When 2H-SiC [P63mc] (+3% biaxial strain in the (0001) plane) is calculated with DFT (PBE), the lowest optical phonon frequency at Γ (imaginary shown as negative) is 257.1 cm-1, the average ε_∞ is 7.233, the mean long-wavelength refractive index is 2.689 and the birefringence n_∥ − n_⊥ relative to the optic axis is 0.017. Experiment gives unstrained SiC (2H, P63mc) a refractive index of 2.6686 (at 500 nm). Experiment gives unstrained SiC (P63mc) an electronic permittivity of 6.51 (in the basal plane, long-wavelength limit of Cauchy fit to measured indices). Experiment gives unstrained SiC (phase not stated) a size of the birefringence of 0.043 (visible).
We ran GFN1-xTB (tight binding) on tetragonal GeSi3 [#115] (+3.6% biaxial strain in the (100) plane) and found that its lowest optical phonon frequency at Γ (imaginary shown as negative) is 109.0 cm-1.
When rutile lead dioxide is calculated with DFT (PBEsol), the lowest optical phonon frequency at Γ (imaginary shown as negative) is 20.76 cm-1.
We ran rigid-ion Morse (force field) on orthorhombic ZrSnO4 [#65] (-2% biaxial strain in the (010) plane) and found that its lowest optical phonon frequency at Γ (imaginary shown as negative) is 130.1 cm-1.
When monoclinic MgZnCl4 [#12] is calculated with PBEsol+D3, the lowest optical phonon frequency at Γ (imaginary shown as negative) is 97.70 cm-1.
When monoclinic ScAlN2 [#12] is calculated with r2SCAN meta-GGA, the lowest optical phonon frequency at Γ (imaginary shown as negative) is 180.3 cm-1, the average ε_∞ is 7.165 and the mean long-wavelength refractive index is 2.677.
When CaMg2Sb2 [P-3m1] (-0.5% biaxial strain in the (0001) plane) is calculated with DFT (PBEsol), the lowest optical phonon frequency at Γ (imaginary shown as negative) is 78.19 cm-1, the direction-averaged lattice contribution to the thermal conductivity at room temperature is 5.203 W/m·K, the κ_L (⊥ c, 300 K) is 5.162 W/m·K, the phonon thermal conductivity along the c-axis at room temperature is 5.285 W/m·K and the κ_l,avg (300 K, no isotope scattering) is 5.261 W/m·K. In experiments on unstrained CaMg2Sb2 (P-3m1), the thermal conductivity is 4.55 W/(m K) (polycrystal, 295 K, laser flash).
When rutile ZnF2 [P42/mnm] (+3% biaxial strain in the (001) plane) is calculated with DFT (PBEsol), the lowest optical phonon frequency at Γ (imaginary shown as negative) is 76.22 cm-1, the direction-averaged lattice contribution to the thermal conductivity at room temperature is 6.096 W/m·K, the κ_L (⊥ c, 300 K) is 4.919 W/m·K, the phonon thermal conductivity along the c-axis at room temperature is 8.451 W/m·K and the κ_l,avg (300 K, no isotope scattering) is 6.149 W/m·K.
We ran DFT (PBEsol) on rhombohedral YTlS2 [#166] and found that its lowest optical phonon frequency at Γ (imaginary shown as negative) is 50.79 cm-1, its direction-averaged lattice contribution to the thermal conductivity at room temperature is 2.196 W/m·K, its κ_L (⊥ c, 300 K) is 2.487 W/m·K, its phonon thermal conductivity along the c-axis at room temperature is 1.611 W/m·K and its κ_l,avg (300 K, no isotope scattering) is 2.204 W/m·K.
When fluorite-type LaH2 [Fm-3m] (+3% biaxial strain in the (001) plane, other dimensions held) is calculated with DFT-LDA, the lowest optical phonon frequency at Γ (imaginary shown as negative) is 790.2 cm-1.
We ran DFT (PBEsol) on cubic Hf3BPb [#221] and found that its lowest optical phonon frequency at Γ (imaginary shown as negative) is 97.13 cm-1.
When trigonal AlBAs2 [#156] is calculated with DFT (PBEsol), the lowest optical phonon frequency at Γ (imaginary shown as negative) is 77.74 cm-1, the direction-averaged lattice contribution to the thermal conductivity at room temperature is 46.32 W/m·K, the κ_L (⊥ c, 300 K) is 52.62 W/m·K and the κ_l,avg (300 K, no isotope scattering) is 46.76 W/m·K.